Calculated properties

HfS2 (space group R-3m), at 1 GPa by rev-vdW-DF2 (remark: without LO-TO splitting) → top optical phonon 331 cm⁻¹ [measured: HfS2 (1T, P-3m1) at ambient pressure: highest zone-centre phonon 337.4 cm⁻¹ (single crystal, 300 K, Raman scattering)]
Fr2HfTe3O12 (space group R-3m) by r2SCAN → energy of formation -1.8 eV per atom
rhombohedral CsRbPtH₂ (space group R3m) by HSE06 → calculated band gap 3.2 eV
AlPSe2S2 (space group P1) by r2SCAN+rVV10 shifted to the HSE06 gap → refractive index at long wavelengths 2.39, electronic permittivity 5.69, refractive index at 589 nm 2.51, birefringence at long wavelengths 0.086, birefringence at 589 nm 0.096, Abbe number 15
Ca2Au4Zn3 (space group Cmce) by r2SCAN → width of hyperbolic range 0.00 eV, mean interband ε2 from 800 to 2500 nm 56
Ba4Se3Te (space group Pmmm) by rev-vdW-DF2 → energy of formation -2.0 eV per atom
skutterudite CoAs3 (space group Im-3), at 600 K by r2SCAN → median free path (heat carriers) 79 nm, median speed (heat carriers) 3.2 km/s, median lifetime (heat carriers) 21 ps
olivine-type Mg₂GeSe₄ by r2SCAN → bulk over shear modulus 1.88, longitudinal sound speed 4.35 km/s, transverse sound speed 2.43 km/s, mean sound speed 2.71 km/s, Debye temperature 279 K, minimum lattice thermal conductivity 0.62 W/(m K)
monoclinic KEuSiSe₄ (space group P2₁/m) by r2SCAN+rVV10 → mean Bader basin volume (K) 21.4 Å³, mean Bader basin volume (Eu) 19.5 Å³, mean Bader basin volume (Si) 8.0 Å³, mean Bader basin volume (Se) 36.0 Å³
filled beta-Mn-type Mo₃Pd₂N by HSE06 → density of states within about 0.4 eV of the Fermi level 0.384 states/eV per atom
NaCr(SO4)2 (space group P-3) by r2SCAN+U → net moment 0.2 μB per atom
NiSc₀.₂₃₈Zn₀.₇₆₂Sb (space group F4̄3m), configurationally random alloy by r2SCAN → mixing energy 36.6 meV/atom, interaction parameter 0.605 eV per shared site, density 7.62 g/cm³, volume above Vegard's law 0.8 %
tetragonal In₄BiSb₂Se (space group I4̄2m), +2% biaxial strain parallel to (100) by PET-OMAD-S (machine-learned potential) → lowest optical phonon at the zone centre (negative if imaginary) 35.34 cm⁻¹
tetragonal Zr₂Pt₃CuSi₄ (space group P4̄m2) by r2SCAN → field gradient Vzz (Zr) 4.87 ×10²¹ V/m², field gradient's asymmetry (Zr) 0.16, quadrupole coupling size (Zr) 20.7 MHz, highest NQR line (Zr) 6.19 MHz, field gradient Vzz (Cu) 0.20 ×10²¹ V/m², field gradient's asymmetry (Cu) 0.00
Cu2MnHfS4 (space group I-42m) by r2SCAN → electrons per atom (filled shells, Cu 3d) 9.7, band centre from the valence band top (filled shells, Cu 3d) -1.61 eV, electrons per atom (filled shells, Mn 3d) 5.3, band centre from the valence band top (filled shells, Mn 3d) -2.98 eV, electrons per atom (filled shells, Hf 5d) 2.6, electrons per atom (filled shells, S 3p) 4.9
orthorhombic MgAgZnGa₂ (space group Cmcm) by r2SCAN → permittivity at 633 nm (ε1) -25, permittivity at 633 nm (ε2) 23
monoclinic Co₃Ni₂Pt₄ (space group C2/m) by r2SCAN → resistivity times mean free path along worst axis 12.2 ×10⁻¹⁶ Ω m², spin polarisation of current 55 %
rhombohedral Li₂Ni₂Si (space group R3̄m) by r2SCAN → energy of formation -0.3 eV per atom
tetragonal NbV₂Mn₃ (space group P4/mmm) by r2SCAN → states at the Fermi level per eV per atom of its element (Nb 4d) 0.47, states at the Fermi level per eV per atom of its element (V 3d) 0.38, states at the Fermi level per eV per atom of its element (Mn 3d) 0.28
Mg5Pd4Zn4 (space group I4/m) by r2SCAN (remark: metallic, and in good metals electrons carry most of the heat) → bulk over shear modulus 3.75, longitudinal sound speed 4.34 km/s, transverse sound speed 1.92 km/s, mean sound speed 2.17 km/s, Debye temperature 253 K, minimum lattice thermal conductivity 0.70 W/(m K)
tetragonal SrMg₂Pd₂ (space group I4/mmm) by r2SCAN → plasma frequency 4.75 eV, rms Fermi velocity 6.52 ×10⁵ m/s, resistivity times mean free path 15.6 ×10⁻¹⁶ Ω m², lowest plasma frequency 4.49 eV, highest plasma frequency 4.88 eV, resistivity times mean free path along best axis 14.8 ×10⁻¹⁶ Ω m²
tetragonal La₂Pd₄GeSb₃ (space group P4̄m2) by r2SCAN → electrons per atom (filled shells, Sb 5p) 3.4, band centre from the Fermi level (filled shells, Sb 5p) -3.49 eV
Fm-3m Ag(111) on I4/mmm Ca2ZnN2(001) by r2SCAN+rVV10 (remark: this method failed a lab check: work of separation) → work of separation 0.89 J/m²
monoclinic Rb₂PrErTe₄ (space group P2/m) by HSE06 (remark: 4f levels left out) → calculated least direct gap 1.89 eV, calculated band gap with spin-orbit coupling 1.59 eV, calculated least direct gap with spin-orbit coupling 1.59 eV
tetragonal ScZr₂Co₂ (space group P4/mbm) by r2SCAN + SOC → orbital moments (spins along c, Co) 0.051 μB, orbital moments (spins along a, Co) 0.052 μB
P-3m1 PtTe2(0001) on P63/mmc MoSe2(0001) by r2SCAN+rVV10 → shortest distance across 3.58 Å, interface dipole -0.0642 eV
monoclinic ordered Mg₀.₄Zn₀.₆O (space group Cm) by r2SCAN → lowest optical phonon at the zone centre (negative if imaginary) 108.7 cm⁻¹
4H-SiC (space group P6₃mc), B dopant on a Si site complexed with a B dopant on a Si site by HSE06 → binding energy (positive if they attract) (Fermi level at the valence band's top) 0.91 eV, binding energy (positive if they attract) (Fermi level at mid-gap) -0.57 eV, binding energy (positive if they attract) (Fermi level at the conduction band's bottom) -0.57 eV, binding energy (positive if they attract) (between neutral defects) 0.91 eV
(1 0 0) tetragonal NiRhP surface (space group P4/nmm), outermost layer NiRhP, subsurface NiRhP by r2SCAN → outer atoms move out from slab middle (Ni) 0.01 Å, outer atoms move out from slab middle (Rh) -0.23 Å, outer atoms move out from slab middle (P) -0.07 Å
orthorhombic Cs₂LiVO₄ (space group Cmc2₁) by r2SCAN (remark: signs depend on the cell's orientation) → Pockels coefficient (r13) -3.63 pm/V, Pockels coefficient (r51) -3.62 pm/V, Pockels coefficient (r33) 3.22 pm/V, Pockels coefficient (r23) 0.63 pm/V, Pockels coefficient (r42) 0.54 pm/V
tetragonal La₄ScMg (space group P4/mmm) by r2SCAN → mean Bader basin volume (La) 35.1 Å³, mean Bader basin volume (Sc) 31.2 Å³, mean Bader basin volume (Mg) 29.8 Å³
orthorhombic Bi₂CuMnSe₅ (space group Cmc2₁) by r2SCAN+rVV10 → elastic constant (C11) 62.3 GPa, elastic constant (C12) 7.5 GPa, elastic constant (C13) 29.7 GPa, elastic constant (C22) 36.2 GPa, elastic constant (C23) 17.4 GPa, elastic constant (C33) 54.5 GPa